1. Nb3Rh (Pm-3n), -0.5% uniaxial strain along [110]: HSE06 calculated energy gap 0.0 eV [experiment: unstrained Nb3Rh (Pm-3n): band gap = 0 eV (a metal, no gap)]